Experimental results

| compound | volume of the conventional unit cell [Å³], experimental |
|---|---|
| ZnSO4 (Pnma, Z = 4, diffraction) | 277.1 |
| YRu2Ge2 (CeAl2Ga2 type, I4/mmm, 10 atoms per cell) | 175.6 |
| TiClO (Pmmn, Z = 2, diffraction) | 102.9 |
| Th3Al2 (tetragonal, P4/mbm, 10 atoms per cell, X-ray diffraction) | 278.9 |
| H10WC2S3N2O (P21/c, 76 atoms per cell, 293 K, diffraction) | 892.7 |
| ScNi (Pm-3m, Z = 1, diffraction) | 31.89 |
| YbBr3 (trigonal, R-3, hexagonal axes, Z = 6) | 803.7 |
| H4C3N4 (P21/c, Z = 4, 295 K, diffraction) | 439 |